formula  space group  functional  result  experimental value
La2Ir3PtSi4  P-4m2  PBE  G 85.8 GPa; elastic modulus 215 GPa  -
NaNi3CoO8  P-3m1  r2SCAN+rVV10  G 53 GPa; elastic modulus 133 GPa  -
Hg2UO4  R-3m, no. 166  r2SCAN+rVV10  G 12 GPa  -
ScF3  P-3c1, no. 165  r2SCAN  G 48 GPa; elastic modulus 131 GPa  -
GdCo2Be2  I4/mmm, no. 139  r2SCAN  G 40 GPa; elastic modulus 107 GPa  -
V6SnSi  Pm-3  PBE  G 51 GPa; elastic modulus 138 GPa  -
Th7Ru3  P6_3mc, no. 186  r2SCAN  G 23 GPa; elastic modulus 64 GPa  -
Hf2CoCuSn2  P3m1  r2SCAN  G 72 GPa; elastic modulus 182 GPa  -
Pd5InSe  P4/mmm, no. 123  r2SCAN  G 41 GPa; elastic modulus 112 GPa  -
DyAl3  Pm-3m  r2SCAN  G 72 GPa; elastic modulus 168 GPa  -
AlB2-type CrB2  -  r2SCAN  G 198 GPa; elastic modulus 461 GPa  shear modulus = 175 GPa (single crystal, 300 K, rectangular parallelepiped resonance), Young's modulus = 540 GPa
Ta2Os5IrB  P4/nmm  r2SCAN  G 189 GPa; elastic modulus 482 GPa  -